Calculated properties

Experiment gives unstrained Pt2Si (I4/mmm) a volume of 15.49 Å³/atom (diffraction). Within DFT-LDA, Pt2Si (I4/mmm) (-0.5% biaxial strain in the (001) plane) is found to have a volume of 15.1 Å³ per atom. Within r²SCAN, Cd2GeSiP4 (I-4) is found to have a volume of 21.8 Å³ per atom. Within r2SCAN+rVV10, SrCuInS$_3$ (Cmcm) is found to have a volume of 20.5 Å³ per atom. Experiment gives Na2GeO3 (Cmc21) a volume of 13.83 Å³/atom (diffraction). Na$_2$GeO$_3$ (Cmc2$_1$) was studied in r²SCAN, where its volume equals 13.7 Å³ per atom. KRhBi6 (R-3) was studied in r²SCAN, where its volume equals 32.2 Å³ per atom. Measurements on NaSi2N3 (Cmc21) find a volume of 10.59 Å³/atom (293 K, diffraction). Within HSE, NaSi$_2$N$_3$ (Imm2) is found to have a volume of 10.6 Å³ per atom. YNi$_4$In (F$\bar{4}$3m) was studied in GGA-PBE, where its volume equals 14.7 Å³ per atom. Experimentally, NiS (R3m) has a volume of 13.96 Å³/atom (diffraction). NiS (P4$_2$/m) was studied in r²SCAN, where its volume equals 14.4 Å³ per atom.